{"formula": "SrAg3Ge", "sg": "I4mm", "xc": "r2SCAN", "cell volume per atom [Å3/atom]": 23}
{"formula": "Ti3Bi", "sg": "P63/mmc", "xc": "HSE06", "cell volume per atom [Å3/atom]": 18}
{"formula": "CsUSeS", "sg": "R3m", "xc": "r2SCAN+rVV10", "cell volume per atom [Å3/atom]": 32}
{"formula": "Ba5Ga2Bi", "sg": "I4/mcm", "xc": "r2SCAN", "cell volume per atom [Å3/atom]": 42}
{"formula": "Ba3HfTi2O9", "sg": "P-3m1", "xc": "r2SCAN", "cell volume per atom [Å3/atom]": 13}
{"formula": "NaCaNpCl6", "sg": "P-31c", "xc": "r2SCAN+rVV10", "cell volume per atom [Å3/atom]": 28}
{"formula": "zinc-blende BeSe", "sg": "F-43m", "xc": "PBEsol", "cell volume per atom [Å3/atom]": 17}
{"formula": "BiInS2", "sg": "I-42d", "xc": "r2SCAN+rVV10", "cell volume per atom [Å3/atom]": 30}
{"formula": "rhombohedral BiAlO3", "sg": "R3c", "xc": "PBEsol", "cell volume per atom [Å3/atom]": 11}
{"formula": "LiV3O8", "sg": "P2_1/m", "xc": "r2SCAN", "cell volume per atom [Å3/atom]": 11, "experiment": "volume = 11.48 Å³/atom (diffraction)"}
{"formula": "Y3AuAl3", "sg": "C2/m", "xc": "r2SCAN", "cell volume per atom [Å3/atom]": 23}
{"formula": "Ti6C4Bi", "sg": "Cmcm", "xc": "r2SCAN", "cell volume per atom [Å3/atom]": 13}
{"formula": "TiV5Fe6", "sg": "Cmmm", "xc": "r2SCAN", "cell volume per atom [Å3/atom]": 13}
{"formula": "Cs2Tl3InI6", "sg": "C2/m", "xc": "r2SCAN+rVV10", "cell volume per atom [Å3/atom]": 46}
{"formula": "Ta6Nb3Mo", "sg": "P21/m", "xc": "r2SCAN", "cell volume per atom [Å3/atom]": 18}
{"formula": "ordered Mg0.5Zn0.5O", "sg": "Cmmm", "case": "+1% biaxial strain in the (001) plane", "xc": "PET-MAD-S 1.6 (machine-learned potential)", "cell volume per atom [Å3/atom]": 12}
{"formula": "Ni3Sn-type LaAl3", "xc": "PBE+D3", "cell volume per atom [Å3/atom]": 21}
{"formula": "ScNbB3", "sg": "Cmcm", "xc": "r2SCAN", "cell volume per atom [Å3/atom]": 11}
{"formula": "AuIn2", "sg": "P6_3/mmc", "xc": "PBEsol", "cell volume per atom [Å3/atom]": 22, "experiment": "AuIn2 (Fm-3m): volume = 22.91 Å³/atom (diffraction)"}
{"formula": "SnSi2O6", "sg": "C222", "case": "+1.2% biaxial strain in the (001) plane", "xc": "CHGNet 0.3.0 (machine-learned potential)", "cell volume per atom [Å3/atom]": 17}
{"formula": "Sn3GeSe8", "sg": "P-3m1", "xc": "r2SCAN+D3(BJ)", "cell volume per atom [Å3/atom]": 25}
{"formula": "Zr3Ni7As4", "sg": "C2/m", "xc": "r2SCAN", "cell volume per atom [Å3/atom]": 14}
{"formula": "MgCd2HgS4", "sg": "Amm2", "xc": "LDA", "cell volume per atom [Å3/atom]": 24}
{"formula": "Cs3Te2OF10", "sg": "I4/mmm", "xc": "r2SCAN", "cell volume per atom [Å3/atom]": 22}
{"formula": "Ca2Cu2HfS5", "sg": "C2/m", "xc": "PBE0", "cell volume per atom [Å3/atom]": 20}
{"formula": "TiV2RuN4", "sg": "P-3m1", "xc": "rev-vdW-DF2", "cell volume per atom [Å3/atom]": 9}
{"formula": "Zr2TaVN2", "sg": "P4mm", "xc": "PET-OMat-S (machine-learned potential)", "cell volume per atom [Å3/atom]": 14}
{"formula": "Tl2BaO2", "sg": "R-3m", "xc": "r2SCAN+rVV10", "cell volume per atom [Å3/atom]": 22}
{"formula": "rock-salt AgCl", "sg": "Fm-3m", "xc": "r2SCAN", "cell volume per atom [Å3/atom]": 21, "experiment": "volume = 21.33 Å³/atom (diffraction)"}
{"formula": "Ca2AuO2I", "sg": "R-3m", "xc": "PBEsol", "cell volume per atom [Å3/atom]": 21}
{"formula": "Sr2IrRuFe2Ge4", "sg": "C222", "xc": "BEEF-vdW", "cell volume per atom [Å3/atom]": 19}
{"formula": "Li3Sr3La5O12", "sg": "Pm", "xc": "r2SCAN", "cell volume per atom [Å3/atom]": 14}